| compound | symmetry | system | method | remark | result |
|---|---|---|---|---|---|
| cobalt(II) chromite spinel | - | temperature: 300, mass of: Cr, mass: 27.0 | Boltzmann equation in r2SCAN, with Cr's mass set to 27 | without scattering by spins | κL along b at 300 K (r2SCAN, phonon BTE, modified mass for one element) 47.47 W m-1 K-1; lattice thermal conductivity along the c axis at 300 K (BTE, r2SCAN, one element's mass modified) 47.47 W m-1 K-1 |
| monoclinic ordered Mg₀.₈Zn₀.₂O | C2/m | - | a hybrid's calculation of manganese's light (HSE06 ΔSCF on r2SCAN+U's structure, scaled to measurement) | - | luminescence energy of divalent manganese 1.642 eV |
| monoclinic Mg₂PbZnTe₄ | Pm | - | AK13 | doubtful | mh* (harmonic average over directions) 0.532 m_e |
| triclinic C₂₄H₁₆HgMn₂N₄S₆Sb₂ | P1̄ | - | r2SCAN + spin-orbit coupling | - | magneto-crystalline anisotropy energy density K_MCA 0.030 MJ/m³; magneto-crystalline anisotropy energy E_MCA 0.065 meV per magnetic atom |